Computed values

The (010) surface of MgCdZnO3 in Cm (8.3 Å film) was studied in GGA-PBEsol, where its mean distance to the nearest neighbour equals 1.955 Å, its distance between the film's outermost nuclei equals 6.802 Å and its shortest distance between two atoms equals 1.840 Å.
Experiment gives LiAsO3 (C2/c) a volume of 11.80 Å³/atom (diffraction). Within r²SCAN, LiAsO3 in R-3 is found to have a volume of 16.6 Å³/atom.
Ti2CN in P4/mmm (+0.8% [100] uniaxial strain) was studied in GGA-PBEsol, where its density of states within about 0.2 eV of the Fermi level equals 0.310 states/eV per atom, its mean Fermi velocity equals 6.065 10⁵ m/s, its energy relative to the unstrained cell equals 0.914 meV/atom and its uniaxial stress, positive in tension equals 3.935 GPa.
Within r²SCAN+rVV10, KICl2 in P4/mmm (remark: without LO-TO splitting) is found to have a highest zone-center phonon of 280 cm-1.
Within r²SCAN+D4, Y2BiS3Cl3 in Pmmn is found to have a density of 3.98 g/cm³ and an energy above competing phases of 49 meV/atom.
Ag (biaxially strained by -0.75% in the (001) plane) was studied in EAM (force field), where its energy relative to the unstrained cell equals 0.584 meV/atom and its mean in-plane stress, positive in tension equals -0.748 GPa.
Within r²SCAN+D4, gamma-NH4Br in P4/nmm is found to have a magnetic moment of 0.00 μB/atom.
Experimentally, Rb (Im-3m) has a Poisson's ratio of 0.3 (bcc). bcc Rb was studied in GGA-PBEsol, where its Poisson's ratio (Hill average) equals 0.374.